Simulation summary

Within DFT-r2SCAN, Hf₂Si (No. 140) is found to have an rms vibrational amplitude of hafnium along a single axis at T = 0 K of 0.028 Å and an rms vibrational amplitude of silicon along a single axis at T = 0 K of 0.045 Å.
ZnNiO₃ (No. 148) (temperature: 600, bands: hse06, carriers: electrons, doping: 21) was studied in phonons at Γ and the response to a field (r²SCAN+U), where its ε_s (AMSET input) equals 15.8 and its effective POP energy equals 44 meV.
N(O) in Bi₃O₂S₃ (No. 139) (at the allowed chemical potentials that minimize its formation energy) was studied in r²SCAN+rVV10 with HSE06 band edges (remark: further charges may be stable), where its E_f(q = -1, E_F = E_VBM) equals 3.18 eV.
Within DFT-r2SCAN, the C 1s core level of ζ-Fe2N-type W₂C (reference: graphite, in space group 194) is found to have a Fermi-level-referenced binding energy (BE) of 283.66 eV, a core-level shift (CLS) of -0.74 eV, an initial-state contribution to the core-level shift of 0.33 eV and a final-state part of the XPS binding energy shift of -1.06 eV.
Within DFT-r2SCAN, LuScMn4C4 (F222) (+2.4% biaxial strain in the (001) plane) is found to have a lattice parameter a of 6.351 Å, a cell length b of 8.286 Å, a c lattice constant of 8.402 Å, a calculated density of 7.326 g cm⁻³, a mean nearest-neighbour (NN) spacing of 2.007 Å and a minimum first-shell distance around C of 1.884 Å.
the Na₂O (111) [Fm3̄m]/BaTiO₃ (100) [P4mm] interface was studied in r²SCAN+rVV10, where its ideal work of separation equals 1.57 J m-2, its shortest film–substrate distance equals 1.80 Å and its interface dipole equals -3.58 eV.
Ta₈Zn (No. 139) was studied in DFT-HSE06, where its density of states within about 0.4 eV of the Fermi energy equals 0.736 states/eV per atom.
Within r²SCAN shifted to the HSE06 gap, Bi(TeO₃)F (No. 11) is found to have an absorption threshold for vertical transitions at α = 1 μm⁻¹ of 4.80 eV, a computed excess of the optical onset over the energy gap of 0.38 eV, an absorption threshold for vertical transitions at α = 10 μm⁻¹ of 5.04 eV, an absorption coefficient at 589 nm from direct transitions of 0.00 per μm and an ideal solar conversion efficiency of a 0.5 micron thick PV cell without phonon-assisted absorption of 0.0 %.
Within r²SCAN with spin–orbit coupling, ZrSnTe₄ (No. 36) (remark: The undoped crystal's own electrons and holes change the coefficient by 10 μV/K or more up to 10¹⁹ per cm³ at 600 K and up to 10²⁰ at 900 K, and the second set's often at heavier doping and lower temperature too. Those values hang on the gap, and on giving electrons and holes the same relaxation time. r2SCAN usually makes a gap too narrow. HSE06 gives these bands a gap of 0.50 eV) is found to have a 300 K intrinsic carrier concentration of 6e+16 cm⁻³, a 600 K intrinsic carrier concentration of 2.9e+18 cm⁻³ and a 900 K intrinsic carrier concentration of 1.6e+19 cm⁻³.
orthorhombic Ag₂CrO₄ was studied in DFT-PBEsol, where its average volume per atom equals 13.3 Å³ per atom. Experiment gives Ag2CrO4 (Pnma) a volume of 13.99 Å³/atom (diffraction).
Within rev-vdW-DF2, neutral Ga(Rh) (4-fold site) in Ca₂Rh₃NiGa₄ (No. 115) (30-atom supercell, elemental reference states) (remark: doubtful: it includes the strain energy of another functional's geometry) is found to have a ΔE_f of 1.16 eV.
Within GW (G0W0@r²SCAN), ordered Sn₀.₇₅Ge₀.₂₅O₂ (No. 115) ((110) biaxial strain, ε = -1%) is found to have a computed lowest direct bandgap of 3.847 eV.
GdCuOSe (No. 129) (+1.5% strain applied along the [100] axis) was studied in PBEsol+SOC, where its largest single-site spin moment (m_max) equals 6.720 μB and its highest atom-resolved orbital moment m_L in absolute value equals 0.027 μB.
KZnMnCl5 (C2/c) was studied in r²SCAN+U+rVV10, where its magnetization M equals 0.00 Bohr magnetons per atom.
Within DFT-r2SCAN, LaAg2 (P6/mmm) is found to have a visible light transmission (VLT) through a 10 nm film of 41 %, a width of the energy range where the principal components of Re ε differ in sign of 0.00 eV and an average imaginary part of the interband relative permittivity (800–2500 nm) of 40.
Within DFT-r2SCAN, Ag₃Mg₂PtO₆ (No. 12) (calculated at 600 K) is found to have a third-order force as a percentage of the second-order force for classical thermal displacements of 23, a 100 × τ_4ph⁻¹/τ_total⁻¹ for heat-carrying modes of 22 and a percentage of lattice thermal conductivity from wave-like tunnelling of 4.
Within r²SCAN with HSE06 band edges, Li on Sm's site in Li3SmSb2 (P-3m1) (in the growth that favours it most) (remark: further charges may be stable) is found to have a midgap formation energy of 0.43 eV.
Within r²SCAN+D3(BJ), LaFBr₂ (No. 194) is found to have a computed lowest direct bandgap of 4.154 eV.
Within DFT-r2SCAN, BaPdTeO6 (P312) (remark: signs depend on the cell's orientation) is found to have a 22 component of the linear electro-optic tensor r of -1.10 pm/V and a 41 component of the linear electro-optic tensor r of -0.41 pm/V.
Within DFT-r2SCAN, Ni5RhSe8 (F-43m) is found to have a site-resolved magnetic moment (Rh) of -0.20 μB.
Within DFT-HSE06, PdO₂ (No. 62) is found to have a computed direct band gap of 2.17 eV.
SrMgO₄ (No. 5) was studied in RPA@r²SCAN, where its formation energy equals -1.90 eV per atom.
Within r²SCAN with spin–orbit coupling, Sr₂AgCuO₄ (No. 123) (remark: The undoped crystal's own electrons and holes change the coefficient by 10 μV/K or more up to 10²¹ per cm³ at 300 K, up to 10²¹ at 600 K and up to 10²¹ at 900 K, and the second set's often at heavier doping and lower temperature too. Those values hang on the overlap, and on giving electrons and holes the same relaxation time. r2SCAN can close a real gap. HSE06 gives these bands no gap) is found to have a thermoelectric power of the undoped crystal parallel to the a axis at 300 K of 7 uV/K, a thermoelectric power of the undoped crystal parallel to the a axis at 600 K of 13 uV/K, a thermoelectric power of the undoped crystal parallel to the a axis at 900 K of 18 uV/K, a Seebeck tensor component S_cc at 300 K without doping of -4 uV/K, a Seebeck tensor component S_cc at 600 K without doping of -2 uV/K and a Seebeck tensor component S_cc at 900 K without doping of 2 uV/K.
C₆HOF₅ (No. 14) was studied in r²SCAN+rVV10, where its average electron effective mass equals 0.64 mₑ.
In(Cd) in Cd₂ZnO₃ (No. 44) (at the allowed chemical potentials that minimize its formation energy) was studied in r²SCAN with HSE06 band edges (remark: further charges may be stable; Its formation energy is below zero at every Fermi level, so either the crystal takes up this defect in bulk, or a competing phase that would limit it isn't listed), where its E_f(q = +1, E_F = E_VBM) equals -2.01 eV and its E_f(q = 0, E_F = E_VBM) equals -0.77 eV.
Within DFT-r2SCAN, MoNi3 (Pmmn) (at 300 K) is found to have a third-order force as a percentage of the second-order force for classical thermal displacements of 14, a 100 × τ_4ph⁻¹/τ_total⁻¹ for heat-carrying modes of 9 and a percentage of lattice thermal conductivity from wave-like tunnelling of 2.
Sc₂TeO₆ (No. 150) was studied in DFT-r2SCAN (remark: signs depend on the cell's orientation), where its Pockels tensor component r41 (electronic part) equals 0.00 pm/V and its Pockels tensor component r11 (electronic part) equals 0.10 pm/V.
Within DFT-r2SCAN, Nb3BAs (Cmcm) (remark: metallic, and in good metals electrons carry most of the heat) is found to have a B/G of 2.09, a longitudinal elastic wave velocity (v_l) of 6.40 km s⁻¹, a sound velocity v_T (shear mode) of 3.46 km s⁻¹, an average sound velocity of 3.86 km s⁻¹, a Debye temp. of 464 K and a minimum lattice thermal conductivity of 1.2 W/m·K.
Within DFT-r2SCAN, a random alloy of Ba0.125Sr0.875Cu2O2 (I41/amd) is found to have a formation energy of -1.52 eV per atom.
Within HSE06 with spin–orbit coupling, conduction-band electrons in LaAuO₃ (No. 57) is found to have a S at carrier concentration 1e+18 cm⁻³ and T = 300 K of -673 uV/K, a S at carrier concentration 1e+19 cm⁻³ and T = 300 K of -475 uV/K, a S at carrier concentration 1e+20 cm⁻³ and T = 300 K of -277 uV/K and a S at carrier concentration 1e+21 cm⁻³ and T = 300 K of -84 uV/K.
Rb₂CdGeBr₆ (No. 148) was studied in r²SCAN+rVV10, where its energy above the convex hull equals 35 meV per atom, its cohesive energy E_c equals 2.89 eV per atom and its calculated density equals 4.31 g cm⁻³.
Within r²SCAN+U, In₃V₂F₉ (No. 167) is found to have a number of electrons in occupied 5s states per In atom of 1.8, a normalized first moment of the occupied In 5s projected density of states about the VBM of -1.62 eV, a number of electrons in occupied 5p states per In atom of 0.4, a normalized first moment of the occupied In 5p projected density of states about the VBM of -4.13 eV, a number of electrons in occupied 3d states per V atom of 3.0 and a normalized first moment of the occupied V 3d projected density of states about the VBM of -2.39 eV.